Calculated properties

Formula & Space group & System & expt. & Method & Remark & Result \\
\hline
trigonal CeNa$_2$P$_2$ & P$\bar{3}$m1 & - & - & DFT-r2SCAN & - & energy above hull 43 meV/atom; cohesive energy 3.54 eV/atom; density 3.46 g/cm³ \\
tetragonal HfMgN$_2$ & I4$_1$/amd & - & - & DFT-r2SCAN & - & hole mass in the heaviest direction 0.72 mₑ; holes' distance to the next band at their edge 0.00 eV; holes' least distance to the next band, among the states near their edge 0.00 eV; distance from the holes' edge to the other spin's 0.00 eV \\
tetragonal Zn$_2$Ni$_9$Ti & P4/mmm & - & - & r²SCAN+SOC & - & orbital moments (spins along c, Ti) -0.003 μB; orbital moments (spins along a, Ti) -0.003 μB \\
orthorhombic Ba$_4$SrCdN$_2$Bi$_2$ & Cmmm & - & - & DFT-HSE06 & - & theoretical smallest direct gap 0.373 eV \\
Ga2TeSeS & Cc, no. 9 & - & - & r²SCAN and r²SCAN+rVV10 & signs depend on the cell's orientation & electrons' part of the Pockels coefficient (r33) 2.77 pm/V; electrons' part of the Pockels coefficient (r13) -1.17 pm/V; electrons' part of the Pockels coefficient (r11) 0.87 pm/V; electrons' part of the Pockels coefficient (r23) -1.40 pm/V; electrons' part of the Pockels coefficient (r51) -1.08 pm/V; electrons' part of the Pockels coefficient (r42) -1.31 pm/V \\
C14H12CdN8S2 & P-1 & (001) surface, ending in S over C, from the bulk band edges & - & r²SCAN+rVV10 & - & surface electron affinity 4.8 eV \\
Li3Ni2RuO6 & C2/m & - & - & r²SCAN+U & - & energy of formation -1.7 eV/atom \\
tetragonal Cu$_2$BaSe$_2$ & I4/mmm & - & - & ensemble Monte Carlo (on r²SCAN's valleys corrected by HSE06) & still rising where the simulation ends & maximum drift velocity of electrons 0.87 10⁷ cm/s \\
film of trigonal MgO$_2$H$_2$ (0001) on cubic Si (100), coincidence cell 2 & - & - & - & r²SCAN+rVV10 & - & shortest distance across 2.53 Å; interface dipole -0.632 eV \\
monoclinic Sr$_2$Si$_2$Se$_5$ & P2$_1$/c & - & - & r²SCAN+rVV10 & - & nearest neighbours (Si–Se) 2.25 Å; nearest neighbours (Sr–Se) 3.07 Å \\
tetragonal GaZn$_2$LaGe & P4/nmm & - & - & DFT-r2SCAN & - & volume 19 Å³/atom \\
orthorhombic YSi$_3$ & Cmcm & - & - & DFT-r2SCAN & - & mean Bader charge (Y) 1.59 e; mean Bader charge (Si) -0.53 e \\
tetragonal RhFeLaGe$_2$ & I$\bar{4}$m2 & - & - & DFT-r2SCAN & - & Curie Weiss temperature -467 K \\
cubic Cu$_3$Ce$_3$Sb$_4$ & I$\bar{4}$3d & - & - & DFT-r2SCAN & - & mean Bader charge (Ce) 1.50 e; mean Bader charge (Cu) -0.35 e; mean Bader charge (Sb) -0.86 e \\
monoclinic Cu$_2$Pd$_8$Te & C2/m & - & - & DFT-r2SCAN & - & energy of formation -0.1 eV/atom \\
tetragonal LuZnPO$_8$S & I$\bar{4}$m2 & - & - & DFT-HSE06 & - & theoretical least direct gap 6.01 eV \\
tetragonal BiPd$_{14}$Y & P4/mmm & - & - & DFT-r2SCAN & - & energy of formation -0.3 eV/atom \\
orthorhombic Al$_4$B$_3$P$_7$ & Imm2 & constrained to the Al$_4$B$_3$As$_7$ lattice & - & PBE0-1/3 & - & theoretical smallest direct gap 3.076 eV \\
rhombohedral In$_3$ScLiRbTe$_6$ & R3m & - & - & DFT-r2SCAN & - & energy of formation -0.8 eV/atom \\
tetragonal Pd$_2$Nb(110) & I4/mmm & slab thickness = 7.1 Å & - & r²SCAN+rVV10 & - & surface energy 2.1 J/m2 \\
tetragonal Al$_2$GaN$_2$Sb & I$\bar{4}$m2 & - & - & MS1 & - & theoretical band gap 0.0 eV \\
rhombohedral bismuth telluride (Bi$_2$Te$_3$) & R3m & - & Bi2Te3 (R-3m): thermal conductivity 1.6 W/(m K) (300 K), thermal conductivity 1.1 W/(m K) (in the basal plane, 295 K, less the electrons' part), thermal conductivity 0.7 W/(m K) (along c, 300 K, lattice part) & r²SCAN+D3(BJ) & - & lowest optical phonon at the zone centre (negative if imaginary) 33.32 cm⁻¹; mean lattice thermal conductivity at 300 K 1.664 W/(m K); lattice thermal conductivity across the c axis at 300 K 2.175 W/(m K); lattice thermal conductivity along the c axis at 300 K 0.642 W/(m K); mean lattice thermal conductivity at 300 K with a single isotope of each element 1.670 W/(m K) \\
monoclinic Cr$_4$O$_2$SeS & Pm & - & - & DFT-r2SCAN & - & Curie Weiss temperature -501 K \\
triclinic Mo$_2$W & P$\bar{1}$ & biaxial ε$_∥$ = -1.5%, (010) plane & - & DFT-r2SCAN & - & lattice constant a 2.699 Å; lattice constant b 5.291 Å; lattice constant c 6.767 Å; density 13.44 g/cm³; mean distance to the nearest neighbour 2.697 Å; shortest distance from Mo to its first shell of neighbours 2.696 Å \\
P63/m Nb3Se4(10-10) on Pnma Sr3SiO(100) & - & - & - & r²SCAN+rVV10 & - & shortest distance across 2.69 Å; interface dipole 1.56 eV \\
tetragonal Au$_2$ScLa & P4/mmm & - & - & DFT-r2SCAN & - & reflectance (450 nm) 43 %; reflectance (550 nm) 56 %; reflectance (633 nm) 54 %; reflectance (650 nm) 54 % \\
tetragonal Ga$_2$ZnY & P4/mmm & - & - & DFT-HSE06 & - & energy of formation -0.5 eV/atom \\
orthorhombic InCsSb$_4$ & Pnma & - & - & DFT-HSE06 & - & theoretical least direct gap 0.78 eV \\
non-crystalline As$_{0.36}$Ge$_{0.32}$Se$_{0.32}$ & - & - & - & r²SCAN+rVV10 & a learned potential made the glass & density 4.700 g/cm³; Young's modulus 29.184 GPa; mean coordination 2.997; mean bond length 2.455 Å; formation energy -0.030 eV/atom \\
orthorhombic SnCoMgO$_4$ & Imma & - & - & DFT-HSE06 & - & theoretical band gap 2.9 eV \\
tetragonal calcium selenogallate (CaGa$_2$Se$_4$) & I422 & - & - & r²SCAN+rVV10 & - & mean electron mass 0.33 m_e \\
orthorhombic Au$_2$Y$_7$Se$_2$ & Imm2 & - & - & DFT-r2SCAN & - & resistivity times mean free path along worst axis 97.8 ×10⁻¹⁶ Ω m²; spin polarisation of current 16 % \\